According to PBEsol, B₃P₂Sb (space group I4̄m2) (remark: without LO-TO splitting) has a highest optical phonon frequency at Γ of 745 cm-1. At the r2SCAN level, BiAuCa (space group P6₃mc) shows a volume of 26.2 Å³/atom. When BiAuCa (F-43m) is measured, the volume is 26.80 Å³/atom (diffraction). According to r2SCAN, LiSbS₂ (space group Cmc2₁) has a r2SCAN high-frequency relative permittivity of 8.25. According to PBE, hafnium germanate (space group P4̄m2) (remark: doubtful) has a hole effective mass mh* harmonically averaged over directions of 1.682 m_e. According to r2SCAN, VNa₂RbO₄ (space group I4̄2m) has a net spin moment of 0.00 μ_B/atom. At the r²SCAN+rVV10 level, Lu₂AsO₄N₃ (space group P1̄) shows a net spin moment of 0.00 μ_B/atom. At the r2SCAN level, YIr3Si2 (space group P6/mmm) shows a density ρ of 12.40 g/cm^3, a crystal binding energy relative to isolated atoms of 6.81 eV/atom and a total DOS at the Fermi energy of 0.30 per eV per atom. At the PBEsol level, In4P3As (space group P-4m2) shows a Debye temperature derived from elastic moduli of 278.8 K. At the r2SCAN level, Li3Ni4Zn5Ga4 (space group P-43m) shows a density ρ of 7.20 g/cm^3, an energy above the convex hull of competing phases of 44 meV per atom, a crystal binding energy relative to isolated atoms of 2.91 eV/atom and a total DOS at the Fermi energy of 0.30 per eV per atom. According to PBE, a (100) slab of tetragonal Cu₂BaS₂ (3.9 Å thick film) has a conduction band minimum below the vacuum level of 1.89 eV. At the r²SCAN linear response, Monte Carlo level, GaFeMnO₄ (space group Imma) (transition: Curie) shows a Curie temperature from linear response of 666 K. Experimentally, GaFeMnO4 (spinel, Fd-3m) has a Curie temperature of 223 K. At the LDA level, rutile-type iridium oxide (pressurized to 12 GPa) shows a N(E) within ~0.2 eV of EF of 0.429 states/eV per atom. At the r2SCAN level, TaLi₄NaO₅ (space group C2/m) shows a density ρ of 4.54 g/cm^3 and a crystal binding energy relative to isolated atoms of 5.13 eV/atom. At the r²SCAN+rVV10 level, Eu2(SO4)F2 (space group C2/c) (remark: the magnetic order is undecided) shows a net spin moment of 1.56 μ_B/atom. According to r²SCAN+D3(BJ), ZnMgSe₂ (space group R3m) has a calculated band-gap energy of 2.26 eV. At the PBE level, CrLaGe₃ (space group P6₃/mmc) shows a density ρ of 7.06 g/cm^3, an energy above the convex hull of competing phases of -6 meV per atom, a crystal binding energy relative to isolated atoms of 4.36 eV/atom and a total DOS at the Fermi energy of 0.44 per eV per atom.